| crystal | space group | experiment | theory | remark | result |
|---|---|---|---|---|---|
| Ca3Fe2(SeO3)6 | R-3c, no. 167 | - | r²SCAN+U | - | largest atomic moment 4.05 μB; magnetisation 0.00 T; lead of parallel spins over the best other order -3 meV per magnetic atom |
| GdPaO4 | P4/mmm, no. 123 | - | DFT (r2SCAN) | - | largest atomic moment 6.88 μB; magnetisation 0.00 T; lead of parallel spins over the best other order -1 meV per magnetic atom |
| Pb4AsSe3 | Pm-3m, no. 221 | - | r²SCAN+rVV10 | - | largest atomic moment 0.23 μB; magnetisation 0.02 T; size of the spin polarisation at Fermi level 6 % |
| Y4Zn3Ga | Pmm2 | - | DFT (r2SCAN) | the magnetic order is undecided | largest atomic moment 0.17 μB; magnetisation 0.11 T; size of the spin polarisation at Fermi level 25 %; lead of parallel spins over the best other order 4 meV per magnetic atom |
| LuNbO3 | Pnma, no. 62 | - | r²SCAN+rVV10 | - | largest atomic moment 0.67 μB; magnetisation 0.00 T; lead of parallel spins over the best other order -110 meV per magnetic atom |
| Mn3B2 | Cmmm, no. 65 | - | DFT (r2SCAN) | - | largest atomic moment 3.17 μB; magnetisation 0.00 T; size of the spin polarisation at Fermi level 0.00 %; lead of parallel spins over the best other order -65 meV per magnetic atom |
| ZrNbFe2Co2Ga2 | P-4m2, no. 115 | - | r²SCAN+rVV10 | - | largest atomic moment 1.76 μB; magnetisation 0.00 T; size of the spin polarisation at Fermi level 0.00 %; lead of parallel spins over the best other order -122 meV per magnetic atom |
| calcite-type VBO3 | R-3c | saturation moment per atom 0.362 μB (single crystal, static magnetisation) | r²SCAN+U | - | largest atomic moment 1.61 μB; magnetisation 0.52 T; lead of parallel spins over the best other order 7 meV per magnetic atom |